[DFT-HSE06] strontium yttrium oxide in Fd-3m, no. 227, native yttrium interstitial (remark: further charges may be stable): (3+/2+) defect level above the top of the valence band = 4.31 eV, (3+/2+) defect level below the bottom of the conduction band = 0.97 eV, (2+/+) defect level above the top of the valence band = 5.15 eV, (2+/+) defect level below the bottom of the conduction band = 0.12 eV
[DFT-r2SCAN] MgAgAsS3 in P213, no. 198: average volume per atom = 22 Å³ per atom
[PET-MAD-S 1.6 (machine-learned potential)] BVO in Cmcm, no. 63: average volume per atom = 16 Å³ per atom [lab value: BiVO4 (Pbcn): volume 13.46 Å³/atom (diffraction)]
[r²SCAN+U] sodium lithium vanadium fluoride (Na3Li3V2F12) in R-3c, no. 167: closest Li–F contact distance = 1.84 angstrom, closest V–F contact distance = 1.94 angstrom, closest Na–F contact distance = 2.37 angstrom
[DFT-r2SCAN] a-SiO2/largely crystalline HfO2 stack with a dipole layer of 50% In/50% Sc oxide (remark: a learned potential made the glass): threshold voltage shift ΔVth = -0.080 V, added thickness = 2.234 angstrom, energy difference ΔE per cation relative to the parent oxide crystal = 0.315 eV
[DFT-r2SCAN] Cu-Au-Al compound CuAu6Al3 in P21/m, no. 11: free-carrier plasma frequency = 5.57 eV, vF,rms = 9.03 ×10⁵ m/s, interconnect figure of merit ρλ = 15.1 ×10⁻¹⁶ Ω m², ωp,min = 4.80 eV, largest principal value of ωp = 6.42 eV, electrical resistivity times electron mean free path (ρ·λ) for transport along the best axis = 11.4 ×10⁻¹⁶ Ω m²
[r²SCAN+rVV10] Ba4RbP3O in I4/mcm, no. 140: ⟨V_Bader⟩(Rb) = 26.3 Å3, ⟨V_Bader⟩(Ba) = 28.2 Å3, ⟨V_Bader⟩(P) = 36.6 Å3, ⟨V_Bader⟩(O) = 17.9 Å3
[PBEsol+DMFT] manganese nickel oxide (MnNiO2) in Cmmm, no. 65: maximum dynamically screened moment of a d shell in the paramagnetic state = 4.790 Bohr magnetons, largest instantaneous d-shell magnetic moment = 4.810 Bohr magnetons